{"compound": "Y2CoSi2", "space_group": "C2/m", "method": "Meep, on r²SCAN", "contrast of the mask's dense lines [%]": 95.4, "mask's difference in best focus between two pitches [nm]": 6.3}
{"compound": "Mo0.75W0.25Te2 on MgAl2Se4", "method": "HSE06 with r²SCAN's spin-orbit shift", "calculated lower sheet's gap [eV]": 2.10, "calculated upper sheet's gap [eV]": 1.33}
{"compound": "Hg3Zn4Te7", "space_group": "R3m", "system": "43% unlike-species pairs, R3m ordering", "method": "DFT (LDA)", "remark": "doubtful: it includes the strain energy of another functional's geometry", "formation energy [eV per atom]": -0.16}
{"compound": "ordered SnTe0.25S0.75", "space_group": "Pm", "system": "hole transport", "method": "HSE06 + SOC", "Seebeck coefficient at 300 K (doping 1e+18 per cm³) [μV/K]": 466, "Seebeck coefficient at 300 K (doping 1e+19 per cm³) [μV/K]": 267, "Seebeck coefficient at 300 K (doping 1e+20 per cm³) [μV/K]": 77}
{"compound": "Hf6Sn2C", "space_group": "Fm-3m", "method": "DFT-PBEsol", "formation energy [eV per atom]": -0.45}
{"compound": "NaInAs", "space_group": "C2/m", "method": "r²SCAN+rVV10 shifted to the HSE06 gap", "calculated onset above band gap [eV]": 0.23, "onset of direct absorption at 10 per μm [eV]": 1.95, "direct absorption at 589 nm [per μm]": 13, "efficiency of an ideal solar cell 0.5 μm thick by direct absorption [%]": 20.4}
{"compound": "Mg2Pt4AlSi3", "space_group": "P-4m2", "system": "neutral Al vacancy (V_Al), pure-element reservoirs, 40-atom supercell", "method": "DFT-r2SCAN", "formation energy [eV]": 1.48}
{"compound": "2H-SnS2", "method": "r²SCAN0", "calculated smallest direct gap [eV]": 3.758, "observed": "smallest direct gap 2.88 eV (CdI2 type, single crystal, forbidden direct transitions, optical absorption)"}
{"compound": "LiRaVF6", "space_group": "C2", "method": "r²SCAN + SOC", "orbital moments (spins along b, V) [μB]": -0.038}
{"compound": "BiOBr(001)/t-HfO2(001) heterostructure", "method": "r²SCAN+rVV10 with HSE06 band edges", "valence offset (film less substrate) [eV]": 1.19}
{"compound": "GaOCl", "space_group": "Pmmn", "method": "r²SCAN+rVV10 shifted to the HSE06 gap", "refractive index at 589 nm (along a)": 1.94, "refractive index at 589 nm (along b)": 1.81, "refractive index at 589 nm (along c)": 1.90}
{"compound": "InS", "space_group": "I4/mmm", "system": "holes", "method": "r²SCAN + SOC", "remark": "The undoped crystal's own electrons and holes change the coefficient by 10 μV/K or more up to 10¹⁹ per cm³ at 600 K and up to 10²⁰ at 900 K, and the second set's often at heavier doping and lower temperature too. Those values, of which some even have their sign reversed, hang on the gap, and on giving electrons and holes the same relaxation time. r2SCAN usually makes a gap too narrow. HSE06 gives these bands a gap of 0.63 eV", "highest power factor over relaxation time (300 K) [×10¹⁰ W/(m K² s)]": 9.2, "highest power factor over relaxation time (600 K) [×10¹⁰ W/(m K² s)]": 30, "highest power factor over relaxation time (900 K) [×10¹⁰ W/(m K² s)]": 62}
{"compound": "CsAgPSe3", "space_group": "P2_1/c", "system": "neutral Li interstitial (Li_i), 24-atom supercell", "method": "DFT-HSE06", "calculated widest gap near the Fermi level [eV]": 1.596, "calculated gap between filled and empty levels [eV]": 0.000, "observed": "undoped CsAgPSe3 (P21/c): band gap 2.55 eV (powder, 295 K, diffuse reflectance)"}
{"compound": "Pd3ZnB", "space_group": "Cmmm", "method": "DFT-r2SCAN", "plasma frequency [eV]": 4.57, "rms Fermi velocity [×10⁵ m/s]": 6.01, "resistivity times mean free path [×10⁻¹⁶ Ω m²]": 16.1, "lowest plasma frequency [eV]": 4.16, "highest plasma frequency [eV]": 4.95, "resistivity times mean free path along best axis [×10⁻¹⁶ Ω m²]": 12.6}
{"compound": "amorphous Al2O3 with a crystalline Rh3Mo metal gate, with 2 interfacial O atoms per nm²", "method": "DFT-r2SCAN", "remark": "a learned potential made the glass; this method failed its lab check", "effective work function [eV]": 5.174}
{"compound": "Ni8P", "space_group": "I4/mmm", "system": "substitutional Pt impurity at the Ni site (Pt_Ni) (next to 11 Ni and 1 P), 1 in every 24 substituted", "method": "PBEsol+DMFT", "largest lasting moment of a d shell in the paramagnet [μB]": 0.234, "largest instantaneous moment of a d shell [μB]": 1.035}